Simulation summary

InScGaB2N5 (Cm) by r²SCAN => lowest zone-centre optic mode frequency (negative when imaginary) -274.6 cm^-1, mean clamped-ion dielectric constant 6.562, directionally averaged long-wavelength refractive index 2.562
tin disulfide (Pnnm), at the lattice parameters of PbS2 by vdW-DF2 => lowest zone-centre optic mode frequency (negative when imaginary) -74.58 cm^-1
In2Ge2Te7 (Fd-3m) by r²SCAN => lowest zone-centre optic mode frequency (negative when imaginary) -49.47 cm^-1
niobium nitride (Pm-3m) by optB88-vdW => lowest zone-centre optic mode frequency (negative when imaginary) 168.6 cm^-1
Tl2SnTe (thallium tin telluride) (I-42d) by r²SCAN => lowest zone-centre optic mode frequency (negative when imaginary) 16.82 cm^-1
ZrRhPdAl intermetallic (I-4m2) by GGA-PBEsol => lowest zone-centre optic mode frequency (negative when imaginary) 119.8 cm^-1
Sn3Ge2Si7 (Cm) by GGA-PBEsol => lowest zone-centre optic mode frequency (negative when imaginary) 21.77 cm^-1
KLiZnTe2 (potassium lithium zinc telluride) (I-4m2) by PET-OMat-S (machine-learned potential) => lowest zone-centre optic mode frequency (negative when imaginary) 60.05 cm^-1
SrMgTiPt2 intermetallic (I-4m2) by HSE12s => lowest zone-centre optic mode frequency (negative when imaginary) 98.42 cm^-1
super-Cmcm indium antimonide, ε_[100] = +1.2%, uniaxial by r²SCAN => lowest zone-centre optic mode frequency (negative when imaginary) 16.85 cm^-1
NbAl intermetallic (P-6m2) by GGA-PBEsol => lowest zone-centre optic mode frequency (negative when imaginary) 176.7 cm^-1
W3MoS4Te4 (P3m1) by rVV10 => lowest zone-centre optic mode frequency (negative when imaginary) 14.25 cm^-1
LiYS2 (P-3m1) by SevenNet-0 (machine-learned potential) => lowest zone-centre optic mode frequency (negative when imaginary) -86.42 cm^-1
ScRu2GeP (I4mm) by r²SCAN => lowest zone-centre optic mode frequency (negative when imaginary) 131.9 cm^-1
In3AlN2SbP (Cm) by r²SCAN => lowest zone-centre optic mode frequency (negative when imaginary) 54.32 cm^-1
ordered Mg0.5Hg0.5Te (P-4m2) by BLYP => lowest zone-centre optic mode frequency (negative when imaginary) 28.63 cm^-1
LuSc3N4 (lutetium scandium nitride) (P-6m2) by GGA-PBEsol => lowest zone-centre optic mode frequency (negative when imaginary) 139.6 cm^-1
BaAsO3 (R3m) by GGA-PBEsol => lowest zone-centre optic mode frequency (negative when imaginary) 22.87 cm^-1, mean clamped-ion dielectric constant 3.953, directionally averaged long-wavelength refractive index 1.988
silicon carbide (P3m1), +3% (11-20) biaxial strain by r²SCAN => lowest zone-centre optic mode frequency (negative when imaginary) 167.7 cm^-1
TaCo2Ni (P4/mmm) by PET-OMat-S (machine-learned potential) => lowest zone-centre optic mode frequency (negative when imaginary) 152.5 cm^-1
CaReF6 (calcium rhenium fluoride) (R-3), -1% (11-20) biaxial strain by HSEsol => lowest zone-centre optic mode frequency (negative when imaginary) 42.15 cm^-1
Rb2I3BrF2 (I4mm) by PET-MAD-S 1.6 (machine-learned potential) => lowest zone-centre optic mode frequency (negative when imaginary) 38.55 cm^-1
W3SnS7Se (P3m1) by rVV10 => lowest zone-centre optic mode frequency (negative when imaginary) 11.68 cm^-1
Sn2Hg2ZnS5 (R3m) by GGA-PBEsol => lowest zone-centre optic mode frequency (negative when imaginary) -29.47 cm^-1
Nb5Ag intermetallic (Cmmm), at the lattice parameters of Nb5Cu by GGA-PBEsol => lowest zone-centre optic mode frequency (negative when imaginary) 109.4 cm^-1
galena (lead(II) sulfide) (Fm-3m), ε_[110] = +3%, uniaxial by LDA => lowest zone-centre optic mode frequency (negative when imaginary) 68.50 cm^-1
LaZrBi intermetallic (P4/nmm) by HSE => lowest zone-centre optic mode frequency (negative when imaginary) 64.14 cm^-1
CoPt3 intermetallic (C2/m), +3.6% biaxial strain parallel to (001), zero out-of-plane strain by r²SCAN => lowest zone-centre optic mode frequency (negative when imaginary) 70.65 cm^-1
hexagonal MnCoGe (P63/mmc), +2.4% biaxial strain parallel to (10-10), zero out-of-plane strain by PET-OMat-S (machine-learned potential) => lowest zone-centre optic mode frequency (negative when imaginary) 74.12 cm^-1
CdY2Ag intermetallic (P4/mmm) by PET-MAD-S 1.6 (machine-learned potential) => lowest zone-centre optic mode frequency (negative when imaginary) 85.21 cm^-1
LaTaO4 (I41/a) by r2SCAN+D3(BJ)-ATM => lowest zone-centre optic mode frequency (negative when imaginary) 64.78 cm^-1, mean clamped-ion dielectric constant 4.167, directionally averaged long-wavelength refractive index 2.041, double refraction (n_e − n_o) -0.035; vs experiment: LaTaO4 (monoclinic P21/c): electronic permittivity = 4.63 (ceramic, 300 K, infrared reflectivity fit)
ordered In0.8Ga0.2As (I-4) by r²SCAN => lowest zone-centre optic mode frequency (negative when imaginary) 64.88 cm^-1, Tr(κ_L)/3 at 300 K 16.54 W/(m K), lattice contribution to the thermal conductivity normal to the c axis at 300 K 16.68 W/(m K), κ_L along the c axis at 300 K 16.27 W/(m K), Tr(κ_L)/3 at 300 K with zero isotopic mass variance 16.57 W/(m K)